[r²SCAN+rVV10] ZnTe1−xSx (x = 0.378) [F-43m], statistically disordered mixed crystal: volume per atom = 24.5 Å³ per atom
[r²SCAN] YCo2P2 [P4/nmm]: volume per atom = 13.7 Å³ per atom
[r²SCAN+rVV10] Hf3O5(O2) [P2_1/c]: volume per atom = 11.1 Å³ per atom
[rVV10] C10H10Cl4N2Zn [P2_1/c]: volume per atom = 12.3 Å³ per atom [expt.: volume 12.59 Å³/atom (173 K, diffraction)]
[r²SCAN] K2Pd2PaS4 [C2/m]: volume per atom = 22.9 Å³ per atom
[r²SCAN] KFeO2 [P31c]: volume per atom = 20.2 Å³ per atom [expt.: KFeO2 (Pbca): volume 15.55 Å³/atom (diffraction)]
[PET-MAD-S 1.6 (machine-learned potential)] Hf2LiGa [Fm-3m]: volume per atom = 17.8 Å³ per atom
[r²SCAN] ZrTi3Ge2 [I4mm]: volume per atom = 17.4 Å³ per atom
[r²SCAN] Zr2Pd2Au [Cmcm]: volume per atom = 18.3 Å³ per atom
[r²SCAN] Ta6InBi [Pm-3]: volume per atom = 19.0 Å³ per atom
[r²SCAN] Y6RhPd2 [Immm]: volume per atom = 25.1 Å³ per atom
[r²SCAN] Hf4Ti2Ge3C3 [C2/c]: volume per atom = 15.0 Å³ per atom